Within r²SCAN+U, LiFeF6 in R-3 (remark: the magnetic order is undecided) is found to have a largest atomic moment of 2.49 μB, a magnetisation of 0.00 T and a lead of parallel spins over the best other order of 0.0 meV per magnetic atom.

Within r2SCAN, Zr4FeNi in I422 is found to have a largest atomic moment of 1.68 μB, a magnetisation of 0.00 T, a size of the spin polarisation at Fermi level of 0.0 % and a lead of parallel spins over the best other order of -19 meV per magnetic atom.

Co9Ni7H4 in Cmmm was studied in r2SCAN (remark: the magnetic order is undecided), where its largest atomic moment equals 2.05 μB, its magnetisation equals 1.24 T, its size of the spin polarisation at Fermi level equals 61 % and its lead of parallel spins over the best other order equals 0.0 meV per magnetic atom.

Within r²SCAN+rVV10, monoclinic MnCrO3 in Cc, No. 9 (remark: the magnetic order is undecided) is found to have a largest atomic moment of 3.24 μB, a magnetisation of 0.00 T and a lead of parallel spins over the best other order of -52 meV per magnetic atom.

In experiments on Mn2O3 (Pbca), the ordered moment is 4.2 μB (for Mn, 2 K, neutron powder diffraction). Within HSE06, rhombohedral Mn2O3 in R-3, No. 148 is found to have a largest atomic moment of 4.08 μB, a magnetisation of 0.00 T and a lead of parallel spins over the best other order of -53 meV per magnetic atom.

Measurements on MnPt (tetragonal, P4/mmm) find an ordered moment of 4.3 μB (for Mn, 290 K). MnPt in I41/amd was studied in PBE, where its largest atomic moment equals 3.57 μB, its magnetisation equals 0.00 T, its size of the spin polarisation at Fermi level equals 0.0 % and its lead of parallel spins over the best other order equals -289 meV per magnetic atom.

Within r2SCAN, cubic GdRu3C in Pm-3m, No. 221 is found to have a largest atomic moment of 7.02 μB, a magnetisation of 1.14 T, a size of the spin polarisation at Fermi level of 6 % and a lead of parallel spins over the best other order of 1 meV per magnetic atom.

RbFe2TaS4 in Cm was studied in r²SCAN+rVV10, where its largest atomic moment equals 2.81 μB, its magnetisation equals 0.00 T and its lead of parallel spins over the best other order equals -27 meV per magnetic atom.

tetragonal GaRuO4 in I41md, No. 109 was studied in r²SCAN+rVV10, where its largest atomic moment equals 1.39 μB, its magnetisation equals 0.00 T and its lead of parallel spins over the best other order equals -216 meV per magnetic atom.

Within r2SCAN, Cr2Fe3NiPt2 in Pm is found to have a largest atomic moment of 3.06 μB, a magnetisation of 0.27 T and a size of the spin polarisation at Fermi level of 62 %.

Within r²SCAN+rVV10, monoclinic Ti3O5 in C2/m, No. 12 is found to have a largest atomic moment of 0.30 μB, a magnetisation of 0.10 T, a size of the spin polarisation at Fermi level of 51 % and a lead of parallel spins over the best other order of 10.2 meV per magnetic atom.

Pa3SnB in Pm-3m was studied in r²SCAN+rVV10 (remark: the magnetic order is undecided), where its largest atomic moment equals 0.14 μB, its magnetisation equals 0.07 T, its size of the spin polarisation at Fermi level equals 35 % and its lead of parallel spins over the best other order equals 2 meV per magnetic atom.

Within r2SCAN, tetragonal NpCo2Ge2 in I4/mmm, No. 139 is found to have a largest atomic moment of 3.63 μB, a magnetisation of 0.00 T, a size of the spin polarisation at Fermi level of 0.0 % and a lead of parallel spins over the best other order of -87 meV per magnetic atom.

Within r2SCAN, rhombohedral CaLuMg2Ni8 in R3m, No. 160 (remark: the magnetic order is undecided) is found to have a largest atomic moment of 0.31 μB, a magnetisation of 0.14 T, a size of the spin polarisation at Fermi level of 61 % and a lead of parallel spins over the best other order of 2 meV per magnetic atom.

Within r2SCAN, monoclinic GdPt5B2 in C2/m, No. 12 (remark: the magnetic order is undecided) is found to have a largest atomic moment of 6.99 μB, a magnetisation of 0.00 T, a size of the spin polarisation at Fermi level of 0.0 % and a lead of parallel spins over the best other order of -2 meV per magnetic atom.

Within r2SCAN, HfFe2Si2 in I4/mmm is found to have a largest atomic moment of 2.51 μB, a magnetisation of 0.00 T, a size of the spin polarisation at Fermi level of 0.0 % and a lead of parallel spins over the best other order of -18 meV per magnetic atom.

orthorhombic Sc3BN in Imm2, No. 44 was studied in r2SCAN, where its largest atomic moment equals 0.11 μB, its magnetisation equals 0.14 T and its size of the spin polarisation at Fermi level equals 12 %.

monoclinic FeMoO4Br in Cm, No. 8 was studied in r²SCAN+U+rVV10, where its largest atomic moment equals 3.82 μB, its magnetisation equals 0.00 T and its lead of parallel spins over the best other order equals -98 meV per magnetic atom.

Within r2SCAN, monoclinic SrUTi2O6 in C2, No. 5 is found to have a largest atomic moment of 2.38 μB, a magnetisation of 0.21 T, a size of the spin polarisation at Fermi level of 48 % and a lead of parallel spins over the best other order of 24 meV per magnetic atom.

Within r2SCAN, rhombohedral Ba2NiCoO6 in R-3m, No. 166 is found to have a largest atomic moment of 1.59 μB, a magnetisation of 0.28 T and a lead of parallel spins over the best other order of 11 meV per magnetic atom.

Hf2IrAl3 in P63/mmc was studied in r2SCAN, where its largest atomic moment equals 0.30 μB, its magnetisation equals 0.14 T, its size of the spin polarisation at Fermi level equals 21 % and its lead of parallel spins over the best other order equals 18 meV per magnetic atom.

Within r2SCAN, tetragonal Li2GdGaS4 in I-42m, No. 121 is found to have a largest atomic moment of 7.00 μB, a magnetisation of 0.00 T and a lead of parallel spins over the best other order of -3 meV per magnetic atom.

orthorhombic BaGdTe2I in Pnma, No. 62 was studied in r²SCAN+rVV10, where its largest atomic moment equals 7.02 μB, its magnetisation equals 0.00 T and its lead of parallel spins over the best other order equals -2 meV per magnetic atom.

Within r²SCAN+U, FeTcF7 in Cm is found to have a largest atomic moment of 3.85 μB, a magnetisation of 0.19 T and a lead of parallel spins over the best other order of -46.9 meV per magnetic atom.

Within r2SCAN, hexagonal Zr6FeIn2 in P-62m, No. 189 is found to have a largest atomic moment of 1.61 μB, a magnetisation of 0.00 T, a size of the spin polarisation at Fermi level of 0.0 % and a lead of parallel spins over the best other order of -11 meV per magnetic atom.

In the lab, FePO4 (Pnma) shows an ordered moment of 4.15 μB (for Fe, at 2 K, by neutron diffraction, on a powder). monoclinic FePO4 in P2, No. 3 was studied in r2SCAN, where its largest atomic moment equals 3.77 μB, its magnetisation equals 0.00 T and its lead of parallel spins over the best other order equals -28 meV per magnetic atom.

Within r2SCAN, NiCo(SeO3)2 in P21/c is found to have a largest atomic moment of 2.55 μB, a magnetisation of 0.00 T and a lead of parallel spins over the best other order of -24 meV per magnetic atom.

Within r2SCAN, CaLaV2O6 in R32 (remark: the magnetic order is undecided) is found to have a largest atomic moment of 1.07 μB, a magnetisation of 0.00 T, a size of the spin polarisation at Fermi level of 0.0 % and a lead of parallel spins over the best other order of -3 meV per magnetic atom.

Sc3Pb in Pm-3m was studied in PBE, where its largest atomic moment equals 0.54 μB, its magnetisation equals 0.27 T, its size of the spin polarisation at Fermi level equals 26 % and its lead of parallel spins over the best other order equals 26 meV per magnetic atom.

tetragonal Na2NbF6 in P42/mnm, No. 136 was studied in PBE, where its largest atomic moment equals 0.47 μB, its magnetisation equals 0.09 T and its lead of parallel spins over the best other order equals 0.0 meV per magnetic atom.

Within r2SCAN, tetragonal SrTcGe in P4/nmm, No. 129 (remark: the magnetic order is undecided) is found to have a largest atomic moment of 1.06 μB, a magnetisation of 0.00 T, a size of the spin polarisation at Fermi level of 0.0 % and a lead of parallel spins over the best other order of -1 meV per magnetic atom.

Within r²SCAN+rVV10, hexagonal Cs3Nb2Cl9 in P63/mmc, No. 194 (remark: the magnetic order is undecided) is found to have a largest atomic moment of 0.55 μB.